Computed values

Compound & Space group & Functional & E above hull [meV per atom] & Crystal binding energy relative to isolated atoms [eV per atom] & Electronic DOS g(E$_{F}$) [per eV per atom] & Unrenormalised electronic heat capacity coefficient [mJ/(mol K²)] & Mass density [g/cm³] & lab value \\
\hline
Fe$_{4}$La$_{3}$Si$_{4}$ & I$\bar{4}$3m, #217 & DFT-r2SCAN & 109 & 4.90 & 0.93 & 24.1 & 6.01 & - \\
NiLaSi & I4$_{1}$md, #109 & DFT-r2SCAN & 26 & 5.15 & 0.81 & 5.70 & 6.11 & Sommerfeld coefficient 8.88 mJ/(mol K²) (from the normal-state heat capacity, on a polycrystal) \\